| Compound | Symmetry | System | Method | Remark | Result | experimental value |
|---|---|---|---|---|---|---|
| Al$_{4}$CuPtCaSr | P1 | - | hybrid DFT (HSE06) | doubtful: it includes the strain energy of another functional's geometry | formation energy -0.60 eV per atom | - |
| D022 NbPd3 | I4/mmm | +2.4% biaxial strain in the (001) plane | DFT (PBEsol) | - | volume 15.3 Å³ per atom | unstrained NbPd3 (I4/mmm): volume = 14.90 Å³/atom (diffraction) |